First-principles data

## SnSi3O8 (C2, no. 5)
N12 results
E_f: -2.54 eV per atom

## HfTi2N2 (Immm, no. 71)
DFT (r2SCAN) results
E_f: -1.68 eV per atom

## ScRhSb2 (P-3m1, no. 164)
DFT (r2SCAN) results
E_f: -0.80 eV per atom

## Ta4Mn2Si5 (Ibam, no. 72)
DFT (r2SCAN) results
E_f: -0.50 eV per atom

## YMg2Al (P4/mmm, no. 123)
DFT (r2SCAN) results
E_f: -0.22 eV per atom

## VMo2B2 (P4/mbm)
DFT (r2SCAN) results
E_f: -0.62 eV per atom

## Y4Si9 (P1, no. 1)
r²SCAN+rVV10 results
E_f: -0.55 eV per atom

## Ga8Ge (Fmmm, no. 69)
r²SCAN+rVV10 results
E_f: 0.12 eV per atom

## Ba2Ta3WO12 (R-3m, no. 166)
r²SCAN+U results
E_f: -3.06 eV per atom

## CaZn3S4 (Pmn21, no. 31)
DFT (r2SCAN) results
E_f: -1.33 eV per atom

## Ba2SrIn2As3P (Cm, no. 8)
PET-MAD-S 1.6 (machine-learned potential) results
E_f: -1.05 eV per atom

## YCuSn2 (Cmcm, no. 63)
DFT (r2SCAN) results
E_f: -0.40 eV per atom

## Sc4Sb2BiP (P-3m1, no. 164)
MACE-MPA-0 (machine-learned potential) results
E_f: -0.98 eV per atom

## YHfP2 (R-3m)
DFT (r2SCAN) results
E_f: -1.64 eV per atom

## SrCoIn5 (P4/mmm, no. 123)
DFT (r2SCAN) results
E_f: -0.20 eV per atom

## C15 HfMo2
DFT (r2SCAN) results
E_f: -0.17 eV per atom
expt.: formation enthalpy -19.2 kJ/mol (powder, high-temperature direct synthesis calorimetry)